1. Fe2AlGe (space group P4/mmm, no. 123): r²SCAN ΔEf 0.01 eV per atom
2. W2Mo2SeS7 (space group P1, no. 1): HSE06+D3(BJ) ΔEf -1.00 eV per atom
3. TiGeSi (space group Cmmm, no. 65): MS0 ΔEf -0.22 eV per atom
4. BaGdAgPo3 (space group Cmcm, no. 63): r2SCAN+rVV10 ΔEf -1.22 eV per atom
5. CuRuO3 (space group P-1, no. 2): r²SCAN ΔEf -0.98 eV per atom
6. K2ZnPH (space group P2_1/m, no. 11): r²SCAN ΔEf -0.45 eV per atom
7. Gd2Co3Ge5 (space group C2/c, no. 15): r²SCAN ΔEf -0.52 eV per atom
8. Sn3Se4Te2 (space group P-3m1, no. 164): r²SCAN (remark: doubtful: it includes the strain energy of another functional's geometry) ΔEf -0.29 eV per atom
9. SnVO4 (space group I4_1md, no. 109): r2SCAN+U ΔEf -2.18 eV per atom
10. SnSi8C (space group R3m, no. 160): LDA (remark: doubtful: it includes the strain energy of another functional's geometry) ΔEf 0.31 eV per atom
11. Na2CuPdF8 (space group Cmmm): r²SCAN ΔEf -2.12 eV per atom
12. Cd2Mn3SSe4 (space group R3m, no. 160): r2SCAN+rVV10 (remark: not the ground state; doubtful: it includes the strain energy of another functional's geometry) ΔEf -0.84 eV per atom
13. Hf2VAu (space group R-3m, no. 166): r²SCAN ΔEf -0.27 eV per atom
14. fluorite-type platinum dialuminide (space group Fm-3m, no. 225): r²SCAN ΔEf -0.97 eV per atom [experiment: formation enthalpy -252 kJ/mol, or -0.8706 eV/atom (quoted from the de Boer and Pretorius compilations)]
15. Ta5NbSn2 (space group P-4m2, no. 115): r²SCAN ΔEf -0.11 eV per atom
16. Fe7Pd (space group Im-3m, no. 229): HSE06 ΔEf -0.09 eV per atom
17. Rb2Cu6SnGe (space group R3m, no. 160): GGA-PBEsol ΔEf 0.23 eV per atom
18. Zn2GeS4 (space group I-42m): r²SCAN ΔEf -0.73 eV per atom
19. RbMg13 (space group Fm-3c, no. 226): r²SCAN ΔEf 0.04 eV per atom
20. TiIrCuAl (space group F-43m, no. 216): vdW-DF-cx (remark: doubtful: it includes the strain energy of another functional's geometry) ΔEf -0.68 eV per atom
21. Ti3Ni2Zn3 (space group P-62m): MACE-MPA-0 (machine-learned potential) ΔEf -0.31 eV per atom
22. CdHg4Zn3Se8 (space group R3m, no. 160): optB86b-vdW (remark: doubtful: it includes the strain energy of another functional's geometry) ΔEf -0.36 eV per atom
23. YPSe (space group Pnma): r²SCAN ΔEf -1.66 eV per atom
24. manganese thiochromite (space group C2/m, no. 12): r²SCAN ΔEf -1.08 eV per atom
25. scandium borate (space group Cmcm, no. 63): r²SCAN ΔEf -3.25 eV per atom
26. TaCoPt2Al4 (space group P4/mmm, no. 123): GGA-PBEsol ΔEf -0.57 eV per atom
27. RbAu4Sb12 (space group Im-3): r2SCAN+rVV10 ΔEf -0.07 eV per atom
28. SrCaRu2Ge2 (space group P4mm, no. 99): PET-OMAD-S (machine-learned potential) ΔEf -0.52 eV per atom
29. Mg2Ag7Sn2Sb (space group Cmmm): r²SCAN ΔEf 0.01 eV per atom
30. TlScGeBr6 (space group P312, no. 149): r2SCAN+rVV10 ΔEf -1.25 eV per atom
31. sulvanite copper niobium selenide (space group P-43m, no. 215): r²SCAN ΔEf -0.61 eV per atom
32. ScZr2Fe3 (space group P4/mmm, no. 123): r²SCAN ΔEf 0.02 eV per atom